First-principles data

## α-tin [Fd-3m], ε = +2% along [111], all other strain components zero
PET-OMat-S (machine-learned potential) results
elastic strain energy: 2.757 meV per atom
stress along the uniaxial loading direction (positive for tension): 1.211 GPa

## chalcopyrite AgGaSe2 [I-42d]
r²SCAN+rVV10 results
m_h* along the heaviest direction: 0.84 m_e
energy separation between the highest and second-highest valence bands at the VBM k-point: 0.27 eV
smallest vertical gap to the next band up among states near the conduction band edge: 1.76 eV
closest approach in energy of the top valence band to the next lower band around the VBM: 0.20 eV
larger of the average electron and hole effective masses: 0.55 m_e
electron–hole directional contrast: 2.3

## MnO3Pt [R3c]
r²SCAN+rVV10 results
m_e*: 1.29 m_e

## GdK3O3 [C2/m]
r²SCAN results
volume per atom: 21.7 Å^3/atom

## NaNdTi2O6 [Cmcm]
r²SCAN results
remark: without LO-TO splitting
highest optical phonon frequency at Γ: 829 cm-1

## F6MnPdTl2 [P4/mmm], transition: Néel
PBE force theorem, Monte Carlo results
T_N (magnetic force theorem): 514 K

## KNaNb2O6 (potassium sodium niobate) [R3]
r²SCAN+rVV10 results
density: 4.56 g/cm^3
formation energy with respect to competing phases: 16 meV per atom
cohesive energy (E_coh): 6.06 eV atom⁻¹
expt.: K0.5Na0.5NbO3 (alloy, Amm2): density = 4.46 g/cm³ (hot-pressed, dense ceramic)

## Tl4SnSe3 [I4/mcm]
HSE06+D3 results
total magnetic moment per atom: 0.00 μB/atom

## CsRh2Se2 [I4/mmm]
r²SCAN+rVV10 results
E_f: -0.58 eV atom⁻¹

## AuCs2F [Cmcm]
G0W0 with spin-orbit coupling results
calculated band gap: 3.03 eV

## AuGeLu [P63mc]
linear response in PBEsol results
λ: 0.16

## NaReO4 [I-42m]
r²SCAN results
high-frequency dielectric constant ε_∞: 2.80
lowest optical phonon frequency: 133 cm-1
wavenumber of the highest vibrational mode at the Brillouin zone center with TO–LO splitting: 985 cm-1
frequency ω for in-phase motion of sodium and its periodic copies: 149 cm-1

## HfAuAl [F-43m]
HSE results
calculated band gap: 0.94 eV

## rock-salt ScS [Fm-3m]
GGA-PBEsol results
logarithmic average phonon frequency ω_log: 18.1 meV
London penetration depth λ_L in the clean limit: 38 nm
superconducting coherence length in the clean limit: 100 nm
superconducting gap variation over the Fermi surface: 57 %
product λ⟨ω²⟩ of EPC constant and mean square phonon frequency: 329 meV²

## Fe2P2O7 (ferrous pyrophosphate) [C2/m]
r²SCAN+U results
density: 3.88 g/cm^3

## cubic strontium fluoride
GGA-PBE results
calculated band gap: 6.76 eV

## CsCl-type ruthenium monosilicide
vdW-DF-cx results
remark: without LO-TO splitting
highest optical phonon frequency at Γ: 235 cm-1

## α-NaFeO2-type potassium bismuth sulfide
GGA-PBE results
calculated E_g^dir: 1.77 eV
expt.: KBiS2 (alloy, Fm-3m): band gap = 1.23 eV (diffuse reflectance)

## BiTe3Y [R3m]
HSE results
calculated band gap: 1.29 eV

## ordered Ga0.75Al0.25N [Pm]
r²SCAN results
density: 5.45 g/cm^3
formation energy with respect to competing phases: 4 meV per atom
cohesive energy (E_coh): 4.80 eV atom⁻¹

## BiBr6Cs2Cu [Fm-3m]
r²SCAN results
frequency of the softest optical mode at the Brillouin-zone center: 24 cm-1
maximum phonon frequency ω_max at the Gamma point (no NAC): 171 cm-1

## magnesium aluminate spinel [Fd-3m], -4.5% equibiaxial strain in (001)
GGA-PBEsol results
remark: without LO-TO splitting
highest optical phonon frequency at Γ: 779 cm-1
expt.: unstrained MgAl2O4 (cubic spinel, Fd-3m): highest zone-centre phonon = 768 cm⁻¹ (single crystal, confocal Raman)

## Y2C (diyttrium carbide) [Fd-3m]
r²SCAN+rVV10 results
total magnetic moment per atom: 0.16 μB/atom

## LiBF4 [P21]
r²SCAN results
calculated E_g^dir: 9.83 eV